Computed values

formula  space group  functional  result  observed
cubic CoU  I2_13  DFT (r2SCAN)  bare intraband plasma frequency ħω_p 1.46 eV; energy of the lowest-lying plasmon 15.93 eV; solar absorptivity of the opaque material 36 %; visible light transmittance of a 10 nm film 9 %; average interband dielectric loss factor ε″ over the 800–2500 nm band 62  -
orthorhombic Cs2CuNbSe4  Fddd  MS2  atomic volume 34 Å3/atom  volume = 33.39 Å³/atom (293 K, diffraction)
CoSi/Si(111) stack, with segregated Be  -  DFT (r2SCAN)  specific interface energy γi 1.43 J m⁻²  -
orthorhombic MnRu5Ti6  Immm  DFT (r2SCAN)  bare intraband plasma frequency ħω_p 4.58 eV; lowest principal unscreened plasma frequency 4.47 eV; energy of the lowest-lying plasmon 10.74 eV; solar absorptivity of the opaque material 43 %; visible light transmittance of a 10 nm film 8 %; spectral width of the indefinite-permittivity range 0.00 eV  -